Computed values

r²SCAN gives Mg2RhAu (Fm-3m) an energy above hull (E_hull) of 32 meV/atom, a cohesive energy per atom of 3.63 eV atom⁻¹, a DOS at EF of 0.53 per eV per atom, an unenhanced Sommerfeld coefficient γ of 5.00 mJ/(mol K²), a mass density of 9.15 g/cc and an E_form (SOC) of -0.567 eV atom⁻¹.

r²SCAN predicts that Ga3Cu12Si (P4/mmm, No. 123) has an energy above hull (E_hull) of 18 meV/atom, a cohesive energy per atom of 3.83 eV atom⁻¹, a DOS at EF of 0.28 per eV per atom, an unenhanced Sommerfeld coefficient γ of 10.7 mJ/(mol K²) and a mass density of 8.64 g/cc.

r²SCAN gives Pt3Na4 (P6/mmm, No. 191) an energy above hull (E_hull) of 18 meV/atom, a cohesive energy per atom of 3.31 eV atom⁻¹, a DOS at EF of 0.28 per eV per atom, an unenhanced Sommerfeld coefficient γ of 4.69 mJ/(mol K²), a mass density of 8.39 g/cc and an E_form (SOC) of -0.236 eV atom⁻¹.

r²SCAN predicts that Pd2SbTe2 (C2/m) has an energy above hull (E_hull) of 111 meV/atom, a cohesive energy per atom of 3.33 eV atom⁻¹, a DOS at EF of 0.48 per eV per atom, an unenhanced Sommerfeld coefficient γ of 5.60 mJ/(mol K²), a mass density of 8.46 g/cc and an E_form (SOC) of -0.263 eV atom⁻¹.

Experiment gives Mn3P (I-4) a Sommerfeld coefficient of 104 mJ/(mol K²). PBEsol+DMFT predicts that Mn3P (I-4, No. 82) has a γel of 26.840 mJ/(mol K²).

r²SCAN predicts that AlPt2MgLa (I-4m2, No. 119) has an energy above hull (E_hull) of 15 meV/atom, a cohesive energy per atom of 5.19 eV atom⁻¹, a DOS at EF of 0.53 per eV per atom, an unenhanced Sommerfeld coefficient γ of 6.20 mJ/(mol K²), a mass density of 9.48 g/cc and an E_form (SOC) of -1.052 eV atom⁻¹.

r2SCAN+rVV10 gives Zn0.74Si0.26O1.26 glass (remark: a learned potential made the glass) a vibrational entropy at 300 K of 2.47 k_B per atom and a phonon zero-point energy of 73.5 meV/atom.

r²SCAN predicts that Ga2Rh3La (P6/mmm, No. 191) has an energy above hull (E_hull) of 0.0 meV/atom, a cohesive energy per atom of 5.19 eV atom⁻¹, a DOS at EF of 0.53 per eV per atom, an unenhanced Sommerfeld coefficient γ of 7.50 mJ/(mol K²) and a mass density of 9.29 g/cc.

PBEsol+DMFT gives NbTiSe4 (P2/m, No. 10) a γel of 7.794 mJ/(mol K²).

PBEsol+DMFT predicts that Ga2Ni4ScY (P-6m2, No. 187) has a γel of 12.584 mJ/(mol K²).

r²SCAN gives Ca3HfTa3N8 (R-3m) an energy above hull (E_hull) of 58 meV/atom, a cohesive energy per atom of 6.46 eV atom⁻¹, a DOS at EF of 0.15 per eV per atom, an unenhanced Sommerfeld coefficient γ of 5.2 mJ/(mol K²), a mass density of 8.21 g/cc and an E_form (SOC) of -1.466 eV atom⁻¹.

r²SCAN gives InPd2Mg2 (Fdd2, No. 43) an energy above hull (E_hull) of 95 meV/atom, a cohesive energy per atom of 3.32 eV atom⁻¹, a DOS at EF of 0.35 per eV per atom, an unenhanced Sommerfeld coefficient γ of 4.15 mJ/(mol K²) and a mass density of 6.97 g/cc.

r²SCAN gives CoHf2As (P21/m, No. 11) an energy above hull (E_hull) of 23 meV/atom, a cohesive energy per atom of 5.84 eV atom⁻¹, a DOS at EF of 0.51 per eV per atom, an unenhanced Sommerfeld coefficient γ of 4.84 mJ/(mol K²), a mass density of 11.91 g/cc and an E_form (SOC) of -0.761 eV atom⁻¹.

r²SCAN gives Zn3V2Zr4C3 (C2/c, No. 15) an energy above hull (E_hull) of 80 meV/atom, a cohesive energy per atom of 5.52 eV atom⁻¹, a DOS at EF of 0.47 per eV per atom, an unenhanced Sommerfeld coefficient γ of 13.3 mJ/(mol K²) and a mass density of 6.51 g/cc.

PBEsol+DMFT gives Ti3Te2 (I4/mmm, No. 139) a γel of 11.255 mJ/(mol K²).

In experiments on NiP2 (Pa-3), the heat capacity is 66.96 J/(mol K) (cubic pyrite type, ceramic, 303.64 K, calorimetry with 4He cooling). In experiments on NiP2 (C2/c), the standard entropy is 73.3 J/(mol K) (298 K). GGA-PBEsol gives cubic NiP2 a minimum optical phonon frequency ω_min at the Γ point (imaginary modes negative) of 160.3 cm^-1, a mean coefficient of linear thermal expansion at T = 300 K of 6.900 10⁻⁶/K, a macroscopic Grüneisen parameter at 300 K of 1.312, a heat capacity at constant pressure (300 K) of 62.55 J/(mol K) and an entropy at 298.15 K of 57.18 J/(mol K).

PBEsol+DMFT gives Ti2HfN2 (Immm, No. 71) a γel of 5.745 mJ/(mol K²).

r²SCAN predicts that Ru2CaAs2 (I4/mmm, No. 139) has a Cv (T = 50 K) of 29.0 J/(mol K), a Cv (T = 100 K) of 73.0 J/(mol K), a Cv (T = 200 K) of 107.0 J/(mol K), a Cv (T = 298 K) of 116.0 J/(mol K), a Cv (T = 600 K) of 122.5 J/(mol K) and a Cv (T = 1000 K) of 124.0 J/(mol K).

r²SCAN predicts that RhNi2 (Immm, No. 71) has an energy above hull (E_hull) of 6 meV/atom, a cohesive energy per atom of 4.91 eV atom⁻¹, a DOS at EF of 0.75 per eV per atom, an unenhanced Sommerfeld coefficient γ of 5.28 mJ/(mol K²) and a mass density of 10.31 g/cc.

PBEsol+DMFT predicts that V7CrC4O4 (Cm) has a γel of 35.04 mJ/(mol K²).

r²SCAN predicts that Bi2Ti3Zr2 (C2/m, No. 12) has an energy above hull (E_hull) of 78 meV/atom, a cohesive energy per atom of 4.55 eV atom⁻¹, a DOS at EF of 0.45 per eV per atom, an unenhanced Sommerfeld coefficient γ of 7.35 mJ/(mol K²), a mass density of 8.10 g/cc and an E_form (SOC) of -0.236 eV atom⁻¹.

PBEsol+DMFT predicts that VSiO2 (R-3m, No. 166) has a γel of 11.168 mJ/(mol K²).

PBEsol+DMFT gives PdNbSi (Pnma, No. 62) (+2.4% biaxial strain in the (010) plane) a γel of 4.497 mJ/(mol K²).

PBEsol+DMFT gives AlNiAgMg (F-43m, No. 216) a γel of 3.824 mJ/(mol K²).

r²SCAN predicts that Al3Au4Mg (I4/mmm, No. 139) has an energy above hull (E_hull) of 102 meV/atom, a cohesive energy per atom of 3.64 eV atom⁻¹, a DOS at EF of 0.25 per eV per atom, an unenhanced Sommerfeld coefficient γ of 4.72 mJ/(mol K²), a mass density of 11.33 g/cc and an E_form (SOC) of -0.389 eV atom⁻¹.

PBEsol+DMFT predicts that SnAuCo (I4/mmm, No. 139) has a γel of 9.366 mJ/(mol K²).

a learned potential, harmonic, at constant volume, without any electrons' part, on a structure that the potential relaxed and DFT didn't gives InAgTi4 (Cmmm, No. 65) (element: Ti) a constant-volume heat capacity CV at 298 K (MLIP, harmonic approximation) of 139.8 J/(mol K).

PBEsol+DMFT gives PdInO2 (P63/mmc) a γel of 2.204 mJ/(mol K²).

r²SCAN gives Ta5Ge3 (I4/mcm, No. 140) a specific heat capacity at 300 K of 0.173 kJ/(kg K) and an electronic part of the specific heat of 2.4 J/(mol K).

r2SCAN+rVV10 predicts that HgMgSe2 (Cm, No. 8) has an entropy of lattice vibrations at 50 K of 39.2 J/(mol K), an entropy of lattice vibrations at 100 K of 76.8 J/(mol K), an entropy of lattice vibrations at 200 K of 131.6 J/(mol K), an entropy of lattice vibrations at 298 K of 168.4 J/(mol K), an entropy of lattice vibrations at 600 K of 236.0 J/(mol K) and an entropy of lattice vibrations at 1000 K of 286.4 J/(mol K).

r²SCAN gives Bi2Pd7SrP2 (C2/m, No. 12) an energy above hull (E_hull) of 101 meV/atom, a cohesive energy per atom of 4.00 eV atom⁻¹, a DOS at EF of 0.40 per eV per atom, an unenhanced Sommerfeld coefficient γ of 11.3 mJ/(mol K²), a mass density of 9.23 g/cc and an E_form (SOC) of -0.484 eV atom⁻¹.

r2SCAN, quasi-harmonic to first order, at constant pressure, with the electrons' part, if any predicts that Ga3Cu2RbO6 (R-3m, No. 166) has a r2SCAN isobaric heat capacity at 300 K of 241 J/(mol K).